compound & symmetry & system & functional & remark & result & observed \\
\hline
MgCd2Zn3Te6 & Pmm2 & - & DFT-PBEsol & doubtful & static dielectric constant κ 11.0 & - \\
TlFeNpO6 & P-31c & - & r2SCAN shifted to the HSE06 gap & - & calculated blueshift of the absorption onset from the bandgap 0.15 eV; absorption threshold for vertical transitions at α = 10 μm⁻¹ 2.98 eV; α_direct at λ = 589 nm 0.00 per μm; ideal PCE at 0.5 μm absorber thickness (direct transitions only) 9.2 % & - \\
Ba3Ni2O8Sr & Amm2 & - & PET-OMat-S (machine-learned potential) & - & S-wave velocity of the polycrystalline material 2.632 km s⁻¹; elastic Debye temperature θ_D 354.3 K & - \\
P6/mmm ZrB2(10-11) deposited on Pm-3m YMg(110) & - & - & r2SCAN+rVV10 & - & work of separation 2.73 J m-2; shortest nearest-neighbor distance across the interface 2.38 Å; contact potential difference Φ(ZrB2) − Φ(YMg) 0.39 eV & - \\
NdPO4 & P21/c & - & MS2 & 4f levels left out & calculated energy gap 6.11 eV & - \\
BiGeTe3 & P-31m & gap: HSE06, wavelength: 633, pitch: 285, height: 316 & an index that was given by hand & with an index that was given by hand & flat-lens zone efficiency at λ = 633 nm 10.2 %; optical constant n of the film at a wavelength of 633 nm 4.20; extinction coefficient k of the film at 633 nm 1.08 & - \\
La2ScZn & Imm2 & - & DFT-r2SCAN & - & normalized volume derivative of the magnetic moment, (V/M)(dM/dV) 4.37; inverse volume compressibility 39.2 GPa & - \\
S4Y2Zn & Pnma & Mg_Y, 4a (0, 0, 0) & r2SCAN with HSE06 band edges & - & 300 K emission peak width (FWHM) for capture of a CBM electron by the 0 charge state 0.47 eV & - \\
S4Se2Sn2Zr & Cm & ε_biax = -0.75% in the (010) plane & rVV10 & - & frequency of the lowest Γ-point optical mode (negative values denote imaginary frequencies) 38.63 cm-1 & - \\
Hf2NZn & P63/mmc & under an applied pressure of 3 GPa & DFT-r2SCAN & - & frequency of the lowest Γ-point optical mode (negative values denote imaginary frequencies) 49.29 cm-1 & - \\
As2SSc6Se3 & C2/m & - & DFT-r2SCAN & - & Sc-3d N(E_F) per eV per Sc atom 0.74; As-4s N(E_F) per eV per As atom 0.004; As-4p N(E_F) per eV per As atom 0.051; Se-4p N(E_F) per eV per Se atom 0.060; S-3p N(E_F) per eV per S atom 0.032 & - \\
CSi & Imm2 & - & PET-OMat-S (machine-learned potential) & - & atomic volume 11.0 Å³ per atom & CSi (24-layer polytype, R3m): volume = 10.37 Å³/atom (diffraction) \\
BaCuGeSi2Sr & Fmmm & - & DFT-r2SCAN & - & volume-normalized absorption cross section of a small nanosphere in water (400–700 nm) 11 μm²/μm³; volume-normalized absorption cross section of a small nanosphere in water (700–1350 nm) 5.0 μm²/μm³ & - \\
two-layer pseudowollastonite (CaO3Si) & - & - & DFT-r2SCAN & - & modulus of rigidity (G) 51.3 GPa; E 129 GPa; ν 0.26; crystallographic density D_x 2.92 g cm⁻³; inverse volume compressibility 87.5 GPa; A_U 0.47 & density = 2.9 g/cm³ (pseudowollastonite), bulk modulus = 81 GPa (single crystal, single-crystal XRD in diamond anvil cell to 10 GPa) \\
AgAs2Ba2Cu & P-6m2 & - & SevenNet-0 (machine-learned potential) & - & frequency of the lowest Γ-point optical mode (negative values denote imaginary frequencies) 53.90 cm-1 & - \\
BaO3Tc & Pm-3m & - & DFT-HSE06 & - & largest atom-resolved magnetic moment 1.62 μB; saturation magnetic polarisation J_s 0.00 T; ferromagnetic stabilization energy relative to the lowest competing magnetic order -376 meV per magnetic atom & - \\